First-principles data

## calcium magnesium vanadium oxide (CaMgV$_{4}$O$_{10}$) in #38
r2SCAN+rVV10 results
remark: doubtful: it includes the strain energy of another functional's geometry
ΔH$_{f}$: -2.8 eV/atom

## SiP, 2D sheet
rVV10 results
ΔH$_{f}$: -0.1 eV/atom

## W2Pd4CdAu in R-3m, 1 + 1 superlattice
DFT (PBEsol) results
ΔH$_{f}$: 0.0 eV/atom

## Nd-Pt compound NdPt$_{2}$ in #227
PET-OMat (a learned potential that was trained on PBE), at its own relaxed structure and not DFT's results
ΔH$_{f}$: -1.0 eV/atom
experiment: formation enthalpy = -293.8 kJ/mol, or -1.015 eV/atom (powder, direct synthesis calorimetry)

## Sr6SnO8 in Fm-3m
DFT (r2SCAN) results
ΔH$_{f}$: -2.8 eV/atom

## lanthanum yttrium lutetium nitride (LaY$_{3}$Lu$_{2}$N$_{6}$) in #5
WC results
remark: doubtful: it includes the strain energy of another functional's geometry
ΔH$_{f}$: -2.0 eV/atom

## Ni2PtS4 in Imma
DFT (r2SCAN) results
ΔH$_{f}$: -0.5 eV/atom

## Sr$_{3}$CaPt$_{2}$Cu$_{2}$Al$_{8}$ in #8
DFT (PBEsol) results
ΔH$_{f}$: -0.5 eV/atom

## strontium yttrium silver selenide (SrYAgSe$_{3}$) in #62
r2SCAN+rVV10 results
ΔH$_{f}$: -1.8 eV/atom

## copper manganese bromide (CuMnBr$_{4}$) in #82
DFT (r2SCAN) results
ΔH$_{f}$: -0.8 eV/atom

## Sr$_{3}$CaMnTi$_{3}$O$_{12}$ in #28
r2SCAN+U results
ΔH$_{f}$: -3.2 eV/atom

## chromium titanium oxide (Cr$_{2}$TiO$_{5}$) in #15
r2SCAN+U results
ΔH$_{f}$: -2.7 eV/atom

## Ti-Ga compound Ti$_{5}$Ga$_{3}$ in #193
DFT (r2SCAN) results
ΔH$_{f}$: -0.5 eV/atom

## Th4Ni2C5 in Pmmm
DFT (r2SCAN) results
ΔH$_{f}$: -0.4 eV/atom

## Mg3Sc4Hf in P4/mmm
r2SCAN+rVV10+SOC results
ΔH$_{f}$: 0.0 eV/atom

## cobalt aluminum silicide (CoAl$_{2}$Si) in #14
DFT (r2SCAN) results
ΔH$_{f}$: -0.3 eV/atom